r2SCAN+U gives PuSr3O6 (space group R-3, no. 148) a mean atoms-in-molecules (AIM) charge on Sr of 1.61 e, a mean atoms-in-molecules (AIM) charge on Pu of 2.64 e and a mean atoms-in-molecules (AIM) charge on O of -1.25 e.
r2SCAN gives the IrNiSi(001) surface (space group Pnma, no. 62) (spin-unpolarized) an E_vac − E_F of 4.90 eV.
r2SCAN predicts that GaCu2ScO4 (space group P-3m1, no. 164) has a min. optical phonon freq. at Γ (imag. as negative) of 50.67 cm^-1, an isotropic average of the lattice thermal conductivity tensor at 300 K of 18.11 W/(m K), a basal-plane (⊥ c) lattice thermal conductivity at T = 300 K of 14.51 W/(m K), a lattice thermal conductivity parallel to c (300 K) of 25.32 W/(m K) and a directionally averaged lattice thermal conductivity at 300 K without isotope scattering of 18.43 W/(m K).
Experimentally, Ni2TlSe2 (I4/mmm) has a band gap of 0 eV (a metal, no gap). HSE06 gives Ni2TlSe2 (space group I4/mmm, no. 139) a computed VBM–CBM gap of 0.00 eV.
r2SCAN predicts that Y3SiSe2 (space group Immm, no. 71) has a net spin moment of 0.00 μB/atom.
r2SCAN gives double perovskite NbGaCa2O6 a net spin moment of 0.00 μB/atom.
r2SCAN predicts that Mg2Sr3BaAs3P (space group Cm, no. 8) has a static dielectric constant κ of 14.5.
r2SCAN+rVV10 gives Ni3RuLu2 (space group R-3m, no. 166) a mean density of states in a window of roughly ±0.2 eV centred on E_F of 0.892 states/eV per atom.